Computed values

| Formula | Symmetry | System | Theory | Result | expt. |
|---|---|---|---|---|---|
| K8Ni2W3O16 | C2 | - | r2SCAN+U | formation enthalpy -1.97 eV atom⁻¹ | - |
| monoclinic Br2 N2 Se2 Zr3 | C2/m | - | r2SCAN+rVV10 | formation enthalpy -1.55 eV atom⁻¹ | - |
| orthorhombic B4 Nb1 Ta1 Zr2 | Pmm2 | - | DFT (r2SCAN) | ρ_calc 8.37 g/cm^3; E_compound − E_competing phases 49 meV per atom; atomization energy per atom 7.10 eV atom⁻¹; total DOS at the Fermi energy 0.33 per eV per atom | - |
| LiBr3·H2O | Cm | - | r2SCAN+rVV10 | ρ_calc 3.03 g/cm^3; atomization energy per atom 2.88 eV atom⁻¹ | - |
| tetragonal Ba1 Ga2 Ge2 | I4/mmm | - | anisotropic Eliashberg theory in PBEsol | Tc obtained by solving the anisotropic Eliashberg equations 0.9 K | - |
| orthorhombic Al1 P2 Rb1 Zn1 | Pnma | - | DFT (r2SCAN) | ρ_calc 3.66 g/cm^3; E_compound − E_competing phases 72 meV per atom; atomization energy per atom 3.09 eV atom⁻¹ | - |
| Bi2Se2Te | - | sheet, two layers, turned 180°, Se over Se | HSE06@PBE | calculated lowest direct bandgap 1.625 eV | - |
| langbeinite-type Cs2Mg2W3O12 | - | - | r2SCAN+rVV10 | net magnetization 0.00 μ_B/atom | - |
| Lu7Ni2Te2 | Imm2 | - | DFT (r2SCAN) | net magnetization 0.05 μ_B/atom | - |
| chalcopyrite MgSnP2 | - | - | DFT (r2SCAN) | calculated Kane energy EP of the lowest direct interband transition 3.58 eV; calculated energy of the absorption threshold above the fundamental gap 0.11 eV | - |
| B1 CaSe | - | - | PET-OMAD-S (machine-learned potential) | cell volume per atom 25.3 Å³/atom | - |
| ScGaN2 | R-3m | -0.5% biaxial strain in the (0001) plane | RPBE | cell volume per atom 10.8 Å³/atom | - |
| tetragonal Ba1 Pb1 S2 | P4/mmm | - | r2SCAN+rVV10 | electron density-of-states effective mass 0.42 m₀; minimum directional electron effective mass 0.16 m₀; electron effective mass in the heaviest direction 0.82 m₀; vertical energy gap from the conduction band edge to the next band up 0.48 eV; hole density-of-states effective mass 0.37 m₀; hole effective mass in the lightest direction 0.24 m₀ | - |
| tetragonal Ba5 Br8 Cl2 | P4/n | - | DFT-PBEsol | lowest optical-branch frequency at the BZ center (negative for an imaginary mode) 39.75 cm-1 | - |
| ZnZrNI3 | Pmmn | - | DD-RSH-CAM with spin-orbit coupling | calculated minimum direct energy gap less the fundamental gap with the dielectric-dependent range-separated hybrid DD-RSH-CAM 0.00 eV | - |
| CuPt-ordered Ga2PAs | - | - | HSE06@PBE | calculated band gap 1.98 eV | Ga2PAs (alloy, F-43m): band gap 2.0 eV (300 K) |
| PbSi2Ge3 | Imm2 | (010) surface, 12.2 Å film | DFT-PBEsol | E_vac − EF 4.70 eV | - |
| orthorhombic Bi1 Rb1 Sr1 | Pnma | - | hybrid DFT (HSE06) | calculated band gap 1.29 eV | - |
| cubic H1 K1 | Fm-3m | in the RbH lattice | DFT-PBE | electron effective mass m* 0.54 m₀ | - |
| hexagonal I3 Lu1 Rb1 | P63/mmc | - | r2SCAN+rVV10 | formation enthalpy -1.42 eV atom⁻¹ | - |
| trigonal H7 P3 Si4 | P31m | - | hybrid DFT (HSE06) | calculated minimum vertical gap between the valence and conduction bands 3.94 eV | - |
| mixed-valence perovskite CsAuI3 | - | - | DFT (r2SCAN) | formation enthalpy -0.84 eV atom⁻¹ | - |
| monoclinic As2 Ba1 Cs4 | C2/c | - | DFT-PBE | ρ_calc 3.82 g/cm^3; E_compound − E_competing phases 8 meV per atom; atomization energy per atom 2.00 eV atom⁻¹; total DOS at the Fermi energy 0.09 per eV per atom | - |
| TiNiGe half-Heusler | - | at 3 GPa | DFT (r2SCAN) | cell volume per atom 14.5 Å³/atom | - |